DFT (r2SCAN) predicts that cubic cesium germanium bromide (space group Pm3̄m) has a calculated smallest direct gap of 0.750 eV.
MACE-MPA-0 (machine-learned potential) predicts that a (100)-oriented surface of SrCu₂Sb₂ (space group P4/nmm) (thickness t = 6.9 Å) has a surface energy per unit area of 0.55 J/m².
PBEsol, from the optical spectrum predicts that palladium monotelluride (PdTe) (space group Fm3̄m) (wavelength: 633, thickness: 10) has a Drude plasma frequency of 8.65 eV.
DFT (PBEsol) predicts that rhombohedral Al4C3 (space group R-3m) (+2.25% uniaxial strain along [0001]) has an average volume per atom of 11.7 Å3/atom. Measurements on unstrained Al4C3 (R-3m) find a volume of 11.42 Å³/atom (diffraction).